Calculated properties

Crystal  Space group  Case  measured  Theory  Remark  Result
delafossite CuAlO<sub>2</sub>  R-3m  -  volume = 10.04 Å³/atom (diffraction)  r²SCAN+D4  -  volume 9.8 Å^3/atom
tetragonal InY<sub>2</sub>Ag  P4/mmm  -  -  LDA+SOC  -  near-Fermi-level density of states (DOS, window half-width ≈ 0.2 eV) 0.829 states/eV per atom; average electron speed at the Fermi level 3.094 10⁵ m/s
Mg2Zn2S3Se  R3m  Li substituting for Zn (next to 4 S), 1 in 8  -  PBEsol  doubtful: the moment doesn't fit the electron count, so bands are partly filled on this k-mesh  total spin moment per cell 0.552 μ_B; maximum site-projected spin moment 0.048 μ_B
Mg3Pd12Au  P4/mmm  -  -  r²SCAN  -  formation energy from the elements -0.37 eV per atom
tetragonal Ca<sub>2</sub>RhIr<sub>3</sub>Sn<sub>4</sub>  P-4m2  -  -  r²SCAN  -  V<sub>zz</sub> at the Ca nucleus 0.90 ×10²¹ V/m²; asymmetry parameter of the electric field gradient at Ca 0.27; Ca quadrupolar coupling constant C<sub>Q</sub> (absolute value) 0.888 MHz; highest pure quadrupole resonance frequency of calcium 0.189 MHz; asymmetry parameter of the electric field gradient at Rh 0.00
orthorhombic BiAuO<sub>3</sub>  Cmcm  -  -  HSE06  -  calculated E<sub>g</sub>^dir 1.51 eV; calculated E<sub>g</sub>^SOC 0.87 eV; calculated minimum direct band gap with spin-orbit coupling 1.52 eV
orthorhombic Sr<sub>3</sub>Fe<sub>2</sub>B<sub>4</sub>C<sub>4</sub>AsP  Aea2  -  -  r²SCAN  -  incompressibility 105 GPa
SiSSe  P21/c  -  -  r²SCAN+D3(BJ)  -  calculated minimum vertical band gap 3.142 eV
hexagonal Mg<sub>2</sub>Fe<sub>6</sub>Ni<sub>6</sub>As<sub>7</sub>  P-6  -  -  r²SCAN  -  largest atomic magnetic moment 2.61 μ_B; μ_0M_s 0.20 T; Fermi-level spin polarization magnitude 9 %; energy gain of the FM state over the most stable alternative spin configuration -58 meV per magnetic atom
tetragonal CoInSn<sub>2</sub>Te  P4/mmm  -  -  r²SCAN+rVV10  -  shortest Co–Sn distance 2.45 Å; shortest Co–In distance 2.51 Å; shortest In–Te distance 3.47 Å
triclinic Zr<sub>3</sub>Pd<sub>4</sub>Sb<sub>4</sub>  P1  neutral Zr<sub>i</sub>, 33-site supercell  -  PBEsol  -  near-Fermi-level density of states (DOS, window half-width ≈ 0.4 eV) 0.446 states/eV per atom
rhombohedral Li<sub>6</sub>UO<sub>6</sub>  R-3m  -  -  r²SCAN  -  static dielectric constant 6.6
monoclinic RbAgHCl<sub>3</sub>  C2/m  -  -  r²SCAN+rVV10 shifted to the HSE06 gap  -  energy at which direct absorption first reaches 1 per micrometre 4.58 eV; calculated absorption onset energy minus bandgap 0.27 eV; energy at which direct absorption first reaches 10 per micrometre 4.87 eV; 589 nm absorption coefficient due to k-conserving transitions 0.00 per μm; maximum theoretical PV efficiency for a 0.5-micrometer-thick absorber (direct absorption only) 0.0 %
Na2PbNpI8  P2/m  -  -  r²SCAN+U  -  abs(m<sub>spin</sub>) on Np (SOC) 3.05 μ_B
RbCsAu4AsP  F222  -  -  revPBE0  -  calculated band gap E<sub>g</sub> 2.37 eV
monoclinic Cu<sub>2</sub>Mg<sub>3</sub>(AsO<sub>4</sub>)<sub>3</sub>  C2/c  -  -  r²SCAN+U  -  3d orbital population per Cu atom (occupied states) 9.5; band center ε_3d − E<sub>VBM</sub> of occupied Cu states -2.90 eV; 4s orbital population per As atom (occupied states) 0.5; band center ε_4s − E<sub>VBM</sub> of occupied As states -9.97 eV; 4p orbital population per As atom (occupied states) 1.2; band center ε_4p − E<sub>VBM</sub> of occupied As states -6.24 eV